First-principles data

Within RPBE, zinc(II) selenide (ZnSe) is found to have a calculated band gap of 1.20 eV. When it is measured, the band gap is 2.7 eV (zincblende, 298 K). CuMgO2 (Cmme) was studied in r2SCAN meta-GGA, where its volume equals 9.4 Å³ per atom. A 2D sheet of ZrSSe (two monolayers in the same orientation, selenium above zirconium) was studied in PBE+D3(BJ), where its binding energy of the two layers equals 0.359 J/m². Within HSE06 hybrid DFT, CaBe2AsP (P-3m1, trigonal) is found to have a calculated band gap of 1.11 eV. Within GGA-PBEsol, Sc4Cu3Au (Im-3m, cubic) is found to have a volume of 17.2 Å³ per atom. Rb2KFeF6 (P21/c) was studied in GGA-PBEsol, where its density equals 3.64 g/cm³. Within GGA-PBEsol, KAs4O6I (P6/mmm, hexagonal) is found to have a lowest optical phonon at the zone centre (negative if imaginary) of 40.12 cm⁻¹. Within r2SCAN meta-GGA, the neutral Hf vacancy (V(Hf)) in Ti3HfCN3 (P4/mmm, tetragonal) (32 atoms per supercell) is found to have a density of states within about 0.4 eV of the Fermi level of 0.317 states/eV per atom. GdNiZnGa2Al (Cmcm, orthorhombic) was studied in r2SCAN+rVV10, where its energy of formation equals -0.54 eV per atom. Within DFT-LDA, PbZnSe2 (P-4m2, tetragonal) is found to have a lowest optical phonon at the zone centre (negative if imaginary) of 30.60 cm⁻¹. hcp Re (P63/mmc) (+3% biaxial strain in the (10-10) plane) was studied in EAM (force field), where its volume equals 15.2 Å³ per atom. Measurements on unstrained Re (P63/mmc) find a volume of 14.71 Å³/atom (diffraction). Within r2SCAN+rVV10, K3MgH5 (I4/mcm, tetragonal) is found to have an energy of formation of -0.31 eV per atom.